First-principles data

## triclinic Mn$_{7}$SnP$_{12}$O$_{48}$ (P1, No. 1)
HSE06 results
maximum absolute local magnetic moment on Mn (atomic-sphere integration): 2.65 μ_B
maximum absolute local magnetic moment on O (atomic-sphere integration): 0.36 μ_B

## rhombohedral Cd$_{4}$HgSe$_{5}$ (R3m, No. 160), p-type carriers
HSE06 + SOC results
Seebeck coefficient at 300 K and a carrier concentration of 1e+18 cm⁻³: 429 μV K⁻¹
Seebeck coefficient at 300 K and a carrier concentration of 1e+19 cm⁻³: 237 μV K⁻¹
Seebeck coefficient at 300 K and a carrier concentration of 1e+20 cm⁻³: 93 μV K⁻¹
Seebeck coefficient at 300 K and a carrier concentration of 1e+21 cm⁻³: 37 μV K⁻¹

## monoclinic Rb$_{2}$HOCl (P2$_{1}$/m, No. 11)
PBEsol results
cell volume per atom: 23.5 A^3/atom

## monoclinic Ga$_{2}$Pr$_{4}$O$_{9}$ (P2$_{1}$/c, No. 14), Pr vacancy (VPr), site 4e at 0.17 0.62 0.57
r2SCAN with HSE06 band edges results
remark: further charges may be stable
E$_{ZPL}$ (electron capture, initial charge -1): 3.20 eV
relaxation energy E$_{rel}$ (electron capture, initial charge -1): 3.51 eV

## CuAu-ordered GaAlN2 (P-4m2), at 4 GPa
PET-OMAD-S (machine-learned potential) results
orientation-averaged phonon thermal conductivity at 300 K: 148.4 W/m-K
κ$_{L}$ perpendicular to c at 300 K: 164.4 W/m-K
κ$_{L}$ along the c axis at 300 K: 116.5 W/m-K
mean phonon thermal conductivity κ$_{ph}$ at 300 K, excluding phonon-isotope scattering: 160.4 W/m-K

## monoclinic GeTaF$_{7}$ (P2$_{1}$, No. 4)
r2SCAN results
Kurtz–Perry effective second-harmonic generation coefficient d$_{KP}$: 0.92 pm/V
maximum SHG coefficient d for parallel pump and harmonic polarizations: 2.12 pm/V
Miller coefficient: 0.163 pm/V

## orthorhombic Rh$_{5}$NiHf$_{2}$ (Pbam, No. 55)
r2SCAN results
first-neighbor distance r(Ni–Rh): 2.70 Å
first-neighbor distance r(Hf–Rh): 2.71 Å

## trigonal Hf$_{5}$K$_{4}$O$_{12}$ (P$\bar{3}$m1, No. 164)
HSE06 results
calculated energy band gap: 4.73 eV

## monoclinic InPt$_{2}$Sr$_{2}$ (010) surface (C2/c, No. 15), 11.9 Å film
HSE06 results
WF: 3.00 eV

## monoclinic PdTa$_{2}$Se$_{6}$ (C2/m, No. 12)
r2SCAN+rVV10 results
remark: metallic, and in good metals electrons carry most of the heat
Pugh ratio (K/G): 2.00
P-wave velocity V$_{P}$: 2.99 km/s
transverse speed of sound: 1.64 km/s
Debye velocity: 1.83 km/s
θ$_{D}$: 193 K
amorphous limit of the lattice thermal conductivity: 0.44 W/m-K

## NiAs-type AlAs
optPBE-vdW results
mean density of states in a window of roughly ±0.4 eV centred on E$_{F}$: 0.237 states/eV per atom

## rhombohedral WLa$_{6}$O$_{12}$ (R$\bar{3}$, No. 148), Co-for-W substitution (CoW)
r2SCAN with HSE06 band edges results
remark: further charges may be stable
(+/2+) defect level above the top of the valence band: 0.98 eV
(+/2+) defect level below the bottom of the conduction band: 3.59 eV
(-/+) defect level above the top of the valence band: 1.24 eV
(-/+) defect level below the bottom of the conduction band: 3.33 eV
(2-/-) defect level above the top of the valence band: 1.76 eV
(2-/-) defect level below the bottom of the conduction band: 2.80 eV

## rhombohedral In$_{4}$Y$_{3}$Ca (R$\bar{3}$m, No. 166)
r2SCAN results
formation energy from the elements: -0.59 eV per atom

## hexagonal MoWSe$_{2}$S$_{2}$ (P$\bar{6}$m2, No. 187)
r2SCAN results
ε$_{∞}$ (r2SCAN): 12.25

## trigonal Zr$_{2}$HfS$_{4}$Se$_{2}$ (P$\bar{3}$m1, No. 164)
HSEsol results
strong-absorption onset (α = 10 μm⁻¹): 2.117 eV
optical reflectivity at a wavelength of 589 nm: 37.07 %
589 nm refractive index: 4.064
extinction coefficient at 589 nm: 0.432
193 nm refractive index: 2.469
extinction coefficient at 193 nm: 1.845

## VS$_{4}$(11$\bar{1}$)/BaAgSb(11$\bar{2}$0)
r2SCAN+rVV10 results
work of interfacial separation: 0.67 J/m2
shortest interfacial contact distance: 2.42 Å
interface dipole: 1.12 eV

## orthorhombic ZrCaS$_{3}$ (Pnma, No. 62), at 300 K
r2SCAN results
median phonon MFP for thermal transport: 16 nm
median v$_{g}$ of heat-carrying phonons: 2.7 km/s
median relaxation time of heat-carrying phonons: 5.2 ps

## Hf6Sc2In (Immm)
r2SCAN+SOC results
mean density of states in a window of roughly ±0.4 eV centred on E$_{F}$: 1.067 states/eV per atom

## tetragonal La$_{2}$EuO$_{4}$I (P4/mmm, No. 123)
r2SCAN results
modulus of rigidity (Hill average): 30.60 GPa
VRH-averaged elastic modulus E: 78.20 GPa
single-crystal elastic constant C11: 148.6 GPa
single-crystal elastic constant C12: 52.99 GPa
single-crystal elastic constant C13: 25.36 GPa
single-crystal elastic constant C33: 69.92 GPa

## trigonal CdAcIO$_{6}$ (P312, No. 149)
r2SCAN results
formation energy from the elements: -1.61 eV per atom

## alpha-FeBiO$_{3}$
r2SCAN0 results
isotropic modulus of rigidity: 43.2 GPa
tensile modulus (isotropic): 113 GPa
isotropic transverse contraction ratio: 0.313
single-crystal elastic constant C11: 232 GPa
single-crystal elastic constant C12: 108 GPa
single-crystal elastic constant C13: 30.7 GPa
measured: C11 215 GPa (by acoustic pump-probe spectroscopy, on a single crystal)

## Cu2BeSnSe4 (I-4), Sn on Cu's site, site 2c at 0 0.5 0.25
r2SCAN with HSE06 band edges results
remark: further charges may be stable
(2+/3+) defect level above the top of the valence band: 0.17 eV
(2+/3+) defect level below the bottom of the conduction band: 1.03 eV
(+/2+) defect level above the top of the valence band: 0.37 eV
(+/2+) defect level below the bottom of the conduction band: 0.83 eV
(0/+) defect level above the top of the valence band: 1.19 eV
(0/+) defect level below the bottom of the conduction band: 0.01 eV

## Rb3NaTh2Te6 (C2/m)
r2SCAN+rVV10 results
cell volume per atom: 39.4 A^3/atom

## CaHfN2 (R-3m)
r2SCAN results
position of the strongest Raman peak: 633 cm-1
percentage of the total Raman spectral area in the strongest line: 77
scattering efficiency of the strongest Raman line: 570 ×10⁻⁹ per cm per sr
Raman efficiency (total): 740 ×10⁻⁹ per cm per sr
mean optical dielectric constant: 8.10